How well do first-principles methods describe Ba (Im-3m)?

C11: calculated: r2SCAN+rVV10 13.3 GPa; rev-vdW-DF2 12.5 GPa; DFT (LDA) 14.02 GPa; PBE0 11 GPa; HSEsol 12.1 GPa; MS2 11.7 GPa; DFT-HSE06 11.3 GPa; vdW-DF3-opt2 12.9 GPa; DFT-PBE 11.91 GPa; DFT-r2SCAN 12.84 GPa; DFT-PBEsol 12.76 GPa; revPBE+D3 11.9 GPa; vdW-DF2 12 GPa; B3LYP 11 GPa | measured: 12.6 GPa (single crystal)
Longitudinal speed of sound: calculated: DFT (LDA) 2.11 km/s; DFT-r2SCAN 2.174 km/s; revPBE+D3 2.1 km/s; LAK 2.23 km/s; r2SCAN+D3 2.17 km/s; revPBE 2.07 km/s; DFT-PBE 2.139 km/s; optB88-vdW 2.14 km/s; r2SCAN+D4 2.16 km/s; PET-OMat-S (machine-learned potential) 1.933 km/s; DFT-PBEsol 2.122 km/s; rev-vdW-DF2 2.12 km/s; PET-MAD-S 1.6 (machine-learned potential) 2.194 km/s; optB86b-vdW 2.13 km/s | measured: 2.16 km/s; 2080 m/s, or 2.08 km/s (bcc, 293 K)
Heat capacity at 300 K: calculated: DFT (LDA) 25.84 J/(K mol Ba); DFT-r2SCAN 26.09 J/(K mol Ba); PET-OMAD-S (machine-learned potential) 25.69 J/(K mol Ba); DFT-PBEsol 26.02 J/(K mol Ba); DFT-PBE 26.22 J/(K mol Ba) | measured: 28 J/(mol K) (heat capacity, bcc, 298 K); 28.07 J/(mol K) (heat capacity, bcc, 298 K)
Shear modulus: calculated: MS2 5.81 GPa; DFT-PBEsol 6.35 GPa; DFT (LDA) 6.73 GPa; DFT-PBE 5.73 GPa; rev-vdW-DF2 6.07 GPa; HSE06+D3 6.3 GPa; DFT-r2SCAN 6.06 GPa; PBE0 5.14 GPa; DFT-HSE06 5.45 GPa; PET-MAD-S 1.6 (machine-learned potential) 6.53 GPa; BLYP 4.71 GPa; revPBE+D3 6.08 GPa; PET-OMAD-S (machine-learned potential) 5.26 GPa; WC 6.45 GPa | measured: 4.84 GPa; 4.9 GPa (bcc); 4.86 GPa; 5 GPa
Debye temperature: calculated: DFT-PBE 104.7 K; MS2 101 K; DFT-HSE06 103 K; DFT-r2SCAN 107.6 K; AM05 99.4 K; rVV10 102 K; B3LYP 99.6 K; DFT (LDA) 103 K; PBE0 100 K; PW91 105 K; HSE06+D3 108 K; DFT-PBEsol 108.2 K; r2SCAN+D4 105 K; r2SCANh 107 K | measured: 110 K (bcc); 111 K (calorimetric, low-temperature limit); 110.5 K (0 K); 113 K
Poisson's ratio: calculated: RPBE 0.233; r2SCANh 0.217; DFT-PBEsol 0.221; DFT-r2SCAN 0.213; BEEF-vdW 0.233; DFT-PBE 0.233; MACE-MPA-0 (machine-learned potential) 0.306; PBE0 0.256; PW91 0.235; rev-vdW-DF2 0.232; DFT-HSE06 0.235; DFT (LDA) 0.233; r2SCAN+rVV10 0.212; r2SCAN+D3 0.211 | measured: 0.276 (bcc (A2)); 0.28 (bcc, polycrystal, derived from measured elastic moduli)